Computed values

At the PBEsol level, tetragonal Ge2Si2TaW (P4mm, no. 99) shows a mass per unit volume of 10.73 g cm⁻³, an avg. NN distance rNN of 2.660 Å, a cell length a of 3.278 Å, a lattice parameter c of 8.153 Å and an average of the 10 shortest interatomic distances from the Ta site of 2.705 Å.
At the PBEsol level, trigonal CMoSiW (P3m1, no. 156) shows a lowest Γ-point phonon frequency excluding acoustic modes (imaginary reported as negative) of 169.5 cm-1, a ρab (phonon-limited, 300 K) of 26.66 μΩ·cm, a ρc (phonon-limited, 300 K) of 13.71 μΩ·cm, an electron-phonon coupling constant λ of 0.312 and a conduction-electron mean free path at 300 K of 7.997 nm.
According to PBE, KTi4O8 (I4/m) has a maximum on-site magnetic moment of 0.18 μ_B, a μ0M of 0.07 T, a magnitude of the spin polarisation of the Fermi-level density of states of 92 % and a min(E_non-FM) − EFM of 8 meV per magnetic atom.
At the HSE06 level, trigonal F2O12Pb3Si2WZn3 (P321, no. 150) shows a net magnetic moment μ of 0.00 μB/atom.
According to GW (G₀W₀@r²SCAN), TlAuF4 (P4/mbm) (start: r²SCAN) has a calculated VBM–CBM gap of 4.16 eV.
At the PBE+D3(BJ) level, a two-dimensional crystal of gamma-indium monoselenide (1 layer) shows a cleaving energy of 0.30 J m⁻².
According to r2SCAN, tetragonal Li2PtSb (P4/nmm, no. 129) has a mass per unit volume of 8.39 g cm⁻³, an energy relative to the most stable decomposition products of 157 meV per atom, a cohesive energy per atom of 3.42 eV per atom and a density of states at the Fermi level of 0.34 per eV per atom.
At the r2SCAN level, hexagonal Ni3Sb4V (P63/mmc, no. 194) shows a maximum on-site magnetic moment of 1.87 μ_B, a μ0M of 0.00 T, a magnitude of the spin polarisation of the Fermi-level density of states of 0.0 % and a min(E_non-FM) − EFM of -158 meV per magnetic atom.
Experiment gives FeSi2 (P4/mmm) a density of 4.74 g/cm³ (tetragonal, 298 K). According to r2SCAN, FeSi2 (P4/mmm) has a mass per unit volume of 5.06 g cm⁻³, an energy relative to the most stable decomposition products of 71 meV per atom, a cohesive energy per atom of 4.88 eV per atom and a density of states at the Fermi level of 0.30 per eV per atom.
According to PBE, orthorhombic CaCdSn (Pnma, no. 62) has an average volume per atom of 27.3 Å^3/atom.
At the HSE06 level, rhombohedral CsLaSe2 (R-3m, no. 166) shows a calculated direct gap Eg^dir of 3.28 eV and a mass per unit volume of 4.90 g cm⁻³.
At the HSE06@PBE level, rhombohedral Al2LuO6Y (R3, no. 146) shows a calculated VBM–CBM gap of 6.11 eV.
At the HSEsol level, tetragonal Li2CaGeO4 (lithium calcium germanate) (I-42m, no. 121) shows a calculated smallest valence-to-conduction band gap at the same k-point of 6.081 eV.
When InSb (F-43m) at ambient pressure is measured, the volume is 33.98 Å³/atom (diffraction). At the PBEsol level, InSb (indium(III) antimonide) (at 2 GPa) shows an average volume per atom of 33.2 Å^3/atom.
At the r²SCAN, of the electrons alone level, rhombohedral NdTe2Tl (R-3m, no. 166) shows a linear birefringence of 0.009 and an index of refraction (n) of 3.009.
According to r2SCAN, orthorhombic BCaFeO4 (Ama2, no. 40) has a net magnetic moment μ of 0.00 μB/atom.